TiNb2AlC2 (P63/mmc, hexagonal) was studied in GGA-PBEsol, where its volume equals 12.8 A^3/atom.

Within r²SCAN, La5Sb3 (P63/mcm, hexagonal) is found to have a volume of 33.2 A^3/atom.

In the lab, K3As (P63/mmc) shows a volume of 36.99 Å³/atom (diffraction). K3As (P63/mmc) was studied in PET-OMAD-S (machine-learned potential), where its volume equals 36.5 A^3/atom.

PtN2 (Pa-3) (-0.5% biaxial strain in the (111) plane) was studied in r²SCAN, where its volume equals 9.3 A^3/atom.